First-principles data

At the r2SCAN meta-GGA level, BaSm2O4 [Pnma] (calculated at 300 K) shows an a-axis κph within one 100 nm crystallite of 2.0 W/mK, a lattice thermal conductivity along the b axis within a single 100 nm grain of 4.8 W/mK and a lattice contribution to the thermal conductivity along c within one grain of size 100 nm of 1.8 W/mK. At the r2SCAN meta-GGA level, pyrite-type GeN2 shows a bulk modulus of 274 GPa. Measurements on GeN2 (Pa-3) find a bulk modulus of 284 GPa. According to HSE06 hybrid DFT, Al on Hf's site next to La on Hf's site in HfZrO4 [Pc] (an ordered alloy) has a binding energy Eb for Al_Hf[1-] + La_Hf[1-] -> (Al_Hf–La_Hf)[2-] (energy cost of separating the pair) of 0.18 eV. At the r2SCAN meta-GGA level, a (11-20)-oriented TiSi15C16 surface [P3m1] shows a specific surface energy of 2.97 J/m^2. According to PET-MAD-S 1.6 (machine-learned potential), TiTaMnNi [F-43m] (biaxially strained by +1% in the (001) plane, cell otherwise fixed) has a softest optical mode frequency at q = 0 (negative if unstable) of 85.73 1/cm. At the r2SCAN meta-GGA level, ZrSi2N4 [P-3m1] shows a bulk modulus of 99 GPa. According to r2SCAN meta-GGA, CdZn3O4 [P3m1] has a largest eigenvalue of κ_lat (r2SCAN, phonon BTE, T = 300 K) of 15.49 W/mK. At the r2SCAN meta-GGA level, a dilute solid solution of ruthenium in AlB2-type TaB2 [P6/mmm] (remark: it replaces Ta) shows a dissolution energy at saturation of 1.22 eV, a ΔV of -1.0 Å³ per solute atom and a strongest solute–vacancy binding energy among neighboring sites of 0.30 eV. According to r2SCAN meta-GGA, Li7OsO6 [P1] has an E_form of -1.88 eV per atom. At the MACE-MPA-0 (machine-learned potential) level, Mn2AgSnTe4 [I-42m] shows an atomic volume of 34.5 Å³/atom. According to HSE06 hybrid DFT, Ra3Sn2Te6 [R-3c] has an atomic volume of 45.0 Å³/atom. According to r2SCAN + spin-orbit coupling, electrons in Sr2BiGaO6 [I4/m] (remark: The undoped crystal's own electrons and holes change the coefficient by 10 μV/K or more up to 10¹⁸ per cm³ at 900 K, and the second set's often at heavier doping and lower temperature too. Those values hang on the gap, and on giving electrons and holes the same relaxation time. r2SCAN usually makes a gap too narrow. HSE06 gives these bands a gap of 1.80 eV) has a Seebeck coefficient at 900 K and a carrier concentration of 1e+18 cm⁻³ of -469 μV K⁻¹, a Seebeck coefficient at 900 K and a carrier concentration of 1e+19 cm⁻³ of -307 μV K⁻¹ and a Seebeck coefficient at 900 K and a carrier concentration of 1e+20 cm⁻³ of -134 μV K⁻¹. At the RS-DDH level, InAl3P4 [Amm2] shows a calculated bandgap energy of 2.05 eV. At the optPBE-vdW level, rhombohedral KNbO3 [R3m] (+0.75% shear strain between [11-20] and [1-100]) shows a calculated min. direct gap of 3.255 eV. At the G0W0 from r2SCAN level, Er2CdS4 spinel (remark: 4f levels left out) shows a one-shot GW band gap of 2.75 eV. Experiment gives it a band gap of 1.8 eV (spinel). At the HSE12 level, BaCaNiSbO6 [F-43m] shows a calculated bandgap energy of 0.00 eV. According to r2SCAN meta-GGA, rock-salt InAs [Fm-3m] has a phonon free energy Fph(50 K) of 17 meV per atom, a phonon free energy Fph(100 K) of 10 meV per atom, a phonon free energy Fph(200 K) of -20 meV per atom, a phonon free energy Fph(298 K) of -62 meV per atom, a phonon free energy Fph(600 K) of -234 meV per atom and a phonon free energy Fph(1000 K) of -523 meV per atom. According to HSE06 hybrid DFT, a substitutional Zn impurity at the Sc site (ZnSc) in rocksalt ScN has an acceptor level (0/1-) above Ev of 0.00 eV and an acceptor level (0/1-) below Ec of 0.92 eV. According to strained cells' levels (r2SCAN, without spin-orbit coupling), chalcopyrite AgInTe2 (temperature: 900, bands: hse06, carriers: holes, doping: 19) has a deformation potential constant for holes of 2.8 eV. At the r2SCAN+U level, SnMoF6 [C2/m] shows a nearest-neighbour bond length d(Mo–F) of 1.95 Å and a nearest-neighbour bond length d(Sn–F) of 2.33 Å. At the r2SCAN meta-GGA level, Ba2CaPt4Ga3 [P-4m2] shows an E_form of -0.87 eV per atom. According to v2-sregTM, N substituting for S (4-fold site) in Ag2V3S6Te [P-62m] (16.7% N) has a density of states within about 0.4 eV of the Fermi energy of 0.501 states/eV per atom. According to r2SCAN meta-GGA, La3Au9In2 [Immm] has a single-crystal elastic constant C11 of 138 GPa, a single-crystal elastic constant C12 of 108 GPa, a single-crystal elastic constant C13 of 69.3 GPa, a single-crystal elastic constant C22 of 125 GPa, a single-crystal elastic constant C23 of 82.6 GPa and a single-crystal elastic constant C33 of 124 GPa. According to r2SCAN meta-GGA, VPt6In [P4/mmm] has an E_form of -0.51 eV per atom.